monoclinic Ca2Zn(BO3)2 in C2/m, #12
functional: r2SCAN
maximum phonon frequency: 1434 cm⁻¹
frequency of the highest longitudinal optical (LO) mode at the Γ point: 1434 cm⁻¹
average phonon frequency ⟨ω⟩: 472 cm⁻¹
Debye temperature θ_D from the average phonon frequency: 906 K
largest phonon band gap: 212 cm⁻¹
vibrational energy at 0 K: 87.8 meV atom⁻¹

tetragonal HfPd4Zn2Sn in P4/mmm, #123
functional: r2SCAN
enthalpy of formation: -0.56 eV per atom

orthorhombic ordered Ba1.5Ca0.5Si in Ibam, #72, antisite calcium on the barium sublattice (CaBa), 4a site, fractional coordinates 0, 0, 0.25, growth limit where the defect forms most readily
functional: r²SCAN with HSE06 band edges
charge-state 0 formation energy (E_F at the VB maximum): -0.06 eV

orthorhombic Ca2Rh4Sn3 in Cmce, #64
functional: r2SCAN
real dielectric function ε_1(633 nm): -6.2
optical dielectric constant (imaginary part, 633 nm): 17

Ga3AlPAs3 in P3m1
functional: GFN1-xTB (tight binding)
lowest Γ-point phonon frequency excluding acoustic modes (imaginary reported as negative): 42.51 cm⁻¹

SnF4 in I4/mmm, O on F's site, site 4c at 0 0.5 0
functional: r²SCAN+rVV10 with HSE06 band edges
remark: further charges may be stable
E(+2/0) - E_VBM: 1.30 eV
E_CBM - E(+2/0): 4.37 eV
E(0/-1) - E_VBM: 3.41 eV
E_CBM - E(0/-1): 2.26 eV

monoclinic manganese(II) thiocyanate (Mn(SCN)2) in C2/m, #12
functional: r2SCAN
Néel transition temperature: 100 K
mean-field critical temperature: 183 K
Curie–Weiss temperature: -212 K
bandwidth of spin-wave excitations: 21 meV
maximum spin-wave velocity: 17 km/s
lowest magnon velocity: 3.0 km/s
experimental value: Néel temperature = 28 K (from the magnetic susceptibility, on a powder), Curie-Weiss temperature = -115 K (from the magnetic susceptibility, on a powder)

monoclinic Sr3Pd2Ga4 in C2/m, #12
functional: r2SCAN
palladium electric field gradient (V_zz): 7.94 ×10²¹ V/m²
palladium electric field gradient (EFG) asymmetry parameter: 0.48
size of the Pd NMR quadrupolar coupling C_Q: 127 MHz
highest NQR transition frequency for Pd: 36.5 MHz

dizirconium silicide–silicon(001) interface
functional: r2SCAN
interface energy: 0.68 J m-2

Mn2RhZn in F-43m
functional: r2SCAN
remark: metallic, and in good metals electrons carry most of the heat
bulk-to-shear modulus ratio: 2.90
speed of sound (longitudinal): 4.82 km/s
S-wave velocity V_S: 2.34 km/s
mean sound velocity v_m: 2.63 km/s
Debye temperature: 326 K
minimum phonon thermal conductivity: 0.92 W/m·K

monoclinic Ba2Ca3Pt4 in P2_1/c, #14
functional: r2SCAN
atomic volume: 26.4 Å³/atom

monoclinic Li3MgRh4Zn4 in Cm, #8
functional: r2SCAN
Debye temperature Θ_D from the average sound velocity: 327.3 K